Calculations on Ba3GeO5 (space group P-43m) with rVV10 yield a mean atomic volume of 19.8 A^3/atom. Calculations on orthorhombic MgPtZn (space group Cmcm, no. 63) with DFT-r2SCAN yield a mean atomic volume of 16.6 A^3/atom. With DFT-r2SCAN, we obtain for triclinic Ag16Cd7RuSi8O32 (space group P1, no. 1) a mean atomic volume of 13.6 A^3/atom. With DFT-PBEsol, we obtain for monoclinic BaAl2O4 (space group P21/m, no. 11) a mean atomic volume of 11.9 A^3/atom. In experiments on BaAl2O4 (P6322), the volume is 14.88 Å³/atom (diffraction). Calculations on tetragonal LaYSb2B2N2 (space group P4mm, no. 99) with revTPSS yield a mean atomic volume of 18.2 A^3/atom. Calculations on tetragonal NaMnN2 (space group I-42d, no. 122) (spin polarization neglected) with DFT-r2SCAN yield a mean atomic volume of 12.7 A^3/atom. Calculations on triclinic C22H20F12HgN4P2 (space group P-1, no. 2) with r2SCAN+rVV10 yield a mean atomic volume of 9.6 A^3/atom. With SG4, we obtain for rhombohedral AuVO2 (space group R-3m, no. 166) (under 15 GPa pressure) a mean atomic volume of 10.6 A^3/atom. Calculations on orthorhombic Cd8SeTe7 (space group Pmm2, no. 25) with Stillinger-Weber (force field) yield a mean atomic volume of 33.1 A^3/atom. Calculations on Cs3Bi2Br9 (space group P-3m1) with rev-vdW-DF2 yield a mean atomic volume of 39.1 A^3/atom. As measured, it has a volume of 38.79 Å³/atom (diffraction). Calculations on monoclinic ScSbTi4O11 (space group Cm, no. 8) with DFT-r2SCAN yield a mean atomic volume of 12.0 A^3/atom. Calculations on Mo2SiO7 (space group P1) with r2SCAN+rVV10 yield a mean atomic volume of 12.5 A^3/atom. With DFT-r2SCAN, we obtain for AgCdAlTe3 (space group I-42d) a mean atomic volume of 32.2 A^3/atom. Calculations on monoclinic Cr2SnTe5 (space group P21/m, no. 11) with HSE06+D3 yield a mean atomic volume of 27.0 A^3/atom. Calculations on hexagonal V2NP (space group P63/mmc, no. 194) with DFT-HSE06 yield a mean atomic volume of 10.7 A^3/atom. With DFT-PBEsol, we obtain for cubic CuInSn (space group F-43m, no. 216) a mean atomic volume of 21.0 A^3/atom. Calculations on rhombohedral MoNS (space group R-3m, no. 166) with r2SCAN+rVV10 yield a mean atomic volume of 13.5 A^3/atom. With r2SCAN+U, we obtain for orthorhombic LaMnGaO5 (space group Pbam, no. 55) a mean atomic volume of 11.9 A^3/atom. With DFT-r2SCAN, we obtain for tetragonal MoPt4Ni3 (space group I4/mmm, no. 139) (under 4.5 GPa pressure) a mean atomic volume of 13.3 A^3/atom. With r2SCAN+rVV10, we obtain for triclinic C30H40S8 (space group P-1, no. 2) a mean atomic volume of 10.0 A^3/atom. With DFT-r2SCAN, we obtain for cubic TiRuRhMg (space group F-43m, no. 216) a mean atomic volume of 14.5 A^3/atom. With PET-MAD-S 1.6 (machine-learned potential), we obtain for orthorhombic Ga2AlN2P (space group Imm2, no. 44) (biaxially strained by +2.4% in the (001) plane) a mean atomic volume of 14.0 A^3/atom. With MACE-MPA-0 (machine-learned potential), we obtain for trigonal PbGeSeO6 (space group P312, no. 149) a mean atomic volume of 13.3 A^3/atom. Calculations on TaNbC2 (space group R3m) with DFT-r2SCAN yield a mean atomic volume of 11.4 A^3/atom. Calculations on orthorhombic Ba2Pd2Sn (space group Immm, no. 71) with DFT-r2SCAN yield a mean atomic volume of 28.1 A^3/atom. Calculations on monoclinic AuSbS3 (space group C2/m, no. 12) with r2SCAN+rVV10 yield a mean atomic volume of 23.9 A^3/atom. Calculations on orthorhombic Li2HPO4 (space group Pmn21, no. 31) with DFT-r2SCAN yield a mean atomic volume of 9.8 A^3/atom. Calculations on ZnC2O4N4H6 (space group Pc) with r2SCAN+rVV10 yield a mean atomic volume of 8.2 A^3/atom. As measured, ZnC2O4N4H6 (Pc) has a volume of 8.71 Å³/atom (diffraction). Calculations on orthorhombic La3NbO7 (space group Pnma, no. 62) (biaxially strained by +2.4% in the (100) plane) with DFT-r2SCAN yield a mean atomic volume of 15.6 A^3/atom. Experiment gives unstrained La3NbO7 (Pnma) a volume of 14.94 Å³/atom (diffraction). With DFT-r2SCAN, we obtain for tetragonal LiPuN2 (space group I41/amd, no. 141) a mean atomic volume of 12.9 A^3/atom. With DFT-r2SCAN, we obtain for tetragonal Cs2WBr4I2 (space group I4/mmm, no. 139) a mean atomic volume of 37.8 A^3/atom. Calculations on O1-NiO2 with DFT (LDA) yield a mean atomic volume of 9.2 A^3/atom.